First-principles data

r2SCAN+U predicts that ludwigite-type Ni2GaO2(BO3) has a shear modulus of elasticity of 86.9 GPa, a Young's modulus of 227 GPa, a Poisson's ratio (μ) of 0.31, a crystallographic density Dx of 5.53 g cm⁻³, a hydrostatic bulk modulus of 196 GPa and a universal anisotropy index A^U of 0.78.

r2SCAN shifted to the HSE06 gap predicts that monoclinic YNb(PO4)2(SO4) (Cc) has an energy at which direct absorption first reaches 1 per micrometre of 4.31 eV, a calculated absorption edge offset above Eg of 0.28 eV, an energy at which direct absorption first reaches 10 per micrometre of 4.49 eV, an α_dir(589 nm) of 0.00 per μm and a photovoltaic efficiency limit of a 0.5 μm film from direct optical transitions of 0.0 %.

DFT-r2SCAN gives tetragonal Mg2Ag (I4/mmm) (remark: metallic, and in good metals electrons carry most of the heat) a K/μ of 1.83, a compressional wave velocity of 4.62 km/s, a transverse sound velocity of 2.60 km/s, an average elastic wave velocity vm of 2.89 km/s, a θD of 321 K and a theoretical minimum κL of 0.76 W/mK.

DFT-PBEsol predicts that D03 trimanganese silicide (-3.6% uniaxial strain along [001]) (remark: doubtful) has an atomic volume of 11 Å3/atom. Experimentally, unstrained Mn3Si (Fm-3m) has a volume of 11.67 Å³/atom (diffraction).

HSEsol gives tetragonal ZrNi2Si2 (I4/mmm) a min. optical phonon freq. at Γ (imag. as negative) of 178.4 cm⁻¹.

SCAN predicts that SrO (P63/mmc) (-2% biaxial strain in the (11-20) plane) has a median optical excitation energy of 9.162 eV.

DFT-r2SCAN predicts that tetragonal BaCoNiGe2 (I-4m2) (remark: metallic, and in good metals electrons carry most of the heat) has a K/μ of 1.77, a compressional wave velocity of 3.99 km/s, a transverse sound velocity of 2.26 km/s, an average elastic wave velocity vm of 2.52 km/s, a θD of 275 K and a theoretical minimum κL of 0.64 W/mK.

DFT-r2SCAN gives tetragonal MgZrCoRh (P4mm) a total magnetic moment per atom of 0.0 μB per atom.

DFT-r2SCAN gives cobaltite (cobalt arsenic sulfide) an rms vibrational amplitude of Co in the a direction at 298 K of 0.054 angstrom, a b-axis RMS displacement of Co at 298 K of 0.053 angstrom, a root-mean-square displacement of cobalt along the c axis at 298 K of 0.054 angstrom, an rms vibrational amplitude of As in the a direction at 298 K of 0.057 angstrom, a b-axis RMS displacement of As at 298 K of 0.057 angstrom and a root-mean-square displacement of arsenic along the c axis at 298 K of 0.057 angstrom.

r2SCAN+rVV10 gives rhombohedral Ca2AsAt (R-3m) a hole effective mass in the ab plane of 1.3 m0 and a hole effective mass along the c axis of 2.1 m0.

r2SCAN+U predicts that the (100) surface plane of cubic Ni4TiGeO8 (F-43m) (a half layer of Ni2O4 termination above Ti, from the bulk band edges) has an E_vac − E_VBM of 7.4 eV.

DFT-r2SCAN predicts that amorphous Al2O3 covered by PdSi (remark: a learned potential made the glass) has a metal work function after separation from the dielectric of 4.784 eV and an unrelaxed work of separation of 1.208 J/m2.